Simulation summary

| compound | symmetry | case | measured | functional | remark | result |
|---|---|---|---|---|---|---|
| HfTe3O8 | Ia-3, no. 206 | - | - | r2SCAN | has imaginary modes; without LO-TO splitting | highest zone-center phonon frequency 881 cm⁻¹ |
| TaWCo6 | P-6m2, no. 187 | - | - | r2SCAN | - | nearest neighbours (Co–Co) 2.44 Å; nearest neighbours (Ta–Co) 2.55 Å; nearest neighbours (W–Co) 2.55 Å |
| Zr3I2Br4 | P3m1 | - | - | r2SCAN+rVV10 | - | hole mass (in the ab plane) 0.45 m_e |
| MoGeSi | I4mm | - | - | HSE06 | - | calculated band gap 0.00 eV |
| FeRh (110) | P4/nmm, no. 129 | - | - | r2SCAN | - | work function 4.73 eV |
| Cc BiScO3(010) on Pmc21 ScAlN2(010) [wurtzite (10-10)] | - | - | - | r2SCAN+rVV10 | - | work of separation 1.98 J/m²; shortest distance across 2.09 Å |
| Ag2SiO3 | P2_12_12_1, no. 19 | - | - | HSE06 | - | calculated band gap 1.77 eV |
| CoPt2Ni3 | P-3m1 | - | - | SevenNet-0 (machine-learned potential) | - | lowest optical phonon at the zone centre (negative if imaginary) 43.74 cm⁻¹ |
| grossular (Ca3Al2Si3O12) | - | - | bulk modulus 170 GPa (298 K, adiabatic) | r2SCAN+D4 | - | bulk modulus 174 GPa |
| ZnInGaSe4 | I-4 | (100) surface, ending in 2 Se over ZnInGa | - | r2SCAN+rVV10 | - | surface energy 0.62 J/m² |
| Ga3AlNSb3 | Cm | - | - | MACE-MPA-0 (machine-learned potential) | without LO-TO splitting | highest zone-center phonon frequency 563 cm⁻¹ |
| cubic Laves phase HfZn2 (100) | - | outermost layer a half-occupied layer of Hf, subsurface 2 Zn | - | r2SCAN | - | outer atoms move out from slab middle (Hf) -0.27 Å |
| Mg2VN3 | Cmc21 | - | - | r2SCAN | - | field gradient Vzz (Mg) 0.85 ×10²¹ V/m²; field gradient's asymmetry (Mg) 0.63; quadrupole coupling size (Mg) 4.08 MHz; highest NQR line (Mg) 1.15 MHz; field gradient Vzz (V) -4.09 ×10²¹ V/m²; field gradient's asymmetry (V) 0.65 |
| FeCo10B3 | Fm-3m, no. 225 | - | - | r2SCAN+DMFT at 600 K with a fixed double counting, paramagnetic | - | paramagnet's gap by DMFT 0.0 eV; largest instantaneous local moment along one axis by DMFT 2.69 μB; paramagnet's largest lasting local moment along one axis by DMFT 2.36 μB |
| MgF2 (110) with a W (110) overlayer | - | - | - | r2SCAN+rVV10 with HSE06 band edges | - | electron barrier 2.94 eV |
| Ba4CaH10 | R-3m, no. 166 | - | - | HSE06 | - | calculated least direct gap 3.01 eV; calculated band gap with spin-orbit coupling 1.66 eV |
| MnPdGe2 | P2_1/m, no. 11 | - | - | r2SCAN | - | density 7.94 g/cm³; energy above competing phases 34 meV/atom; cohesive energy 4.04 eV/atom; states at Fermi level 0.29 per eV per atom |
| YCu | Pm-3m, no. 221 | - | formation enthalpy -39 kJ/mol | B3LYP | - | formation energy -0.33 eV per atom |
| YSc2Al6 | P6/mmm, no. 191 | - | - | PBEsol | - | elastic constant C33 121.7 GPa; elastic constant C44 77.42 GPa; Poisson's ratio (Hill average) 0.182; longitudinal speed of sound in a polycrystal 7.239 km/s; transverse speed of sound in a polycrystal 4.513 km/s; elastic Debye temperature 556.2 K |
| Ag2CuPSe4 | I-4, no. 82 | - | - | r2SCAN | - | calculated band gap 0.64 eV |
| double perovskite Ba2CdWO6 | Fm-3m, no. 225 | - | - | r2SCAN | - | electrons per atom (filled shells, O 2p) 5.1; band centre from the valence band top (filled shells, O 2p) -1.94 eV |
| Mn2Pd4Cu3 | C2/m, no. 12 | - | - | r2SCAN | - | calculated band gap 0.00 eV |
| vertical PtS2/MoTeS heterostructure of monolayers | - | - | - | HSE06 with r2SCAN's spin-orbit shift | - | calculated lower sheet's gap 1.49 eV; calculated upper sheet's gap 2.62 eV |
| Eu2Ge | Pnma, no. 62 | - | - | HSE06 | - | calculated band gap 0.00 eV |